{"formula": "BaSnSi3O9", "sg": "P-6c2", "experiment": "volume 13.77 Å³/atom (diffraction)", "xc": "r2SCAN", "volume at 300 K [Å³/atom]": 14.04, "density at 300 K [g/cm³]": 4.09, "static bulk modulus [GPa]": 119, "bulk modulus at 0 K [GPa]": 116, "bulk modulus at 300 K [GPa]": 116, "heat capacity at constant pressure at 300 K [J/(mol K)]": 231}
{"formula": "GeHf2", "sg": "I4/mcm, tetragonal", "xc": "r2SCAN", "volume at 300 K [Å³/atom]": 19.34, "density at 300 K [g/cm³]": 12.30, "static bulk modulus [GPa]": 141, "bulk modulus at 0 K [GPa]": 140, "bulk modulus at 300 K [GPa]": 137, "heat capacity at constant pressure at 300 K [J/(mol K)]": 72.9}
{"formula": "Y3GaO6", "sg": "Cmc21", "xc": "r2SCAN", "volume at 300 K [Å³/atom]": 13.40, "density at 300 K [g/cm³]": 5.36, "static bulk modulus [GPa]": 149, "bulk modulus at 0 K [GPa]": 146, "bulk modulus at 300 K [GPa]": 143, "heat capacity at constant pressure at 300 K [J/(mol K)]": 199}
{"formula": "O4WZr", "sg": "I41/amd, tetragonal", "xc": "r2SCAN+U", "volume at 300 K [Å³/atom]": 10.70, "density at 300 K [g/cm³]": 8.77, "static bulk modulus [GPa]": 279, "bulk modulus at 0 K [GPa]": 272, "bulk modulus at 300 K [GPa]": 268, "heat capacity at constant pressure at 300 K [J/(mol K)]": 114.0}
{"formula": "Ga2(SeO4)3", "sg": "R-3", "experiment": "density 4.1 g/cm³ (rhombohedral, powder)", "xc": "r2SCAN", "volume at 300 K [Å³/atom]": 13.77, "density at 300 K [g/cm³]": 4.03, "static bulk modulus [GPa]": 58, "bulk modulus at 0 K [GPa]": 57, "bulk modulus at 300 K [GPa]": 56, "heat capacity at constant pressure at 300 K [J/(mol K)]": 304}
{"formula": "apatite-type O24P6SSr10", "experiment": "volume 14.65 Å³/atom (diffraction)", "xc": "r2SCAN", "volume at 300 K [Å³/atom]": 14.93, "density at 300 K [g/cm³]": 4.01, "static bulk modulus [GPa]": 78, "bulk modulus at 0 K [GPa]": 75, "bulk modulus at 300 K [GPa]": 73, "heat capacity at constant pressure at 300 K [J/(mol K)]": 746}
{"formula": "Ba3NiNb2O9 (barium nickel niobate)", "sg": "P-3m1, trigonal", "experiment": "density 6.554 g/cm³ (1:2 ordered hexagonal perovskite, theoretical density from lattice parameters)", "xc": "r2SCAN+U", "volume at 300 K [Å³/atom]": 13.77, "density at 300 K [g/cm³]": 6.43, "static bulk modulus [GPa]": 150, "bulk modulus at 0 K [GPa]": 146, "bulk modulus at 300 K [GPa]": 142, "heat capacity at constant pressure at 300 K [J/(mol K)]": 310}
{"formula": "BaZn", "sg": "Pm-3m, cubic", "xc": "r2SCAN", "volume at 300 K [Å³/atom]": 34.63, "density at 300 K [g/cm³]": 4.86, "static bulk modulus [GPa]": 23, "bulk modulus at 0 K [GPa]": 22, "bulk modulus at 300 K [GPa]": 21, "heat capacity at constant pressure at 300 K [J/(mol K)]": 51.6}
{"formula": "white tin (tin) (Sn)", "experiment": "volume 27.06 Å³/atom (298 K, diffraction), density 7298 kg/m³ (white, 293 K), bulk modulus 53 GPa, heat capacity 27.3 J/(mol K) (β (white), 300 K)", "xc": "r2SCAN", "volume at 300 K [Å³/atom]": 28.13, "density at 300 K [g/cm³]": 7.01, "static bulk modulus [GPa]": 54, "bulk modulus at 0 K [GPa]": 53, "bulk modulus at 300 K [GPa]": 50, "heat capacity at constant pressure at 300 K [J/(mol K)]": 26.0}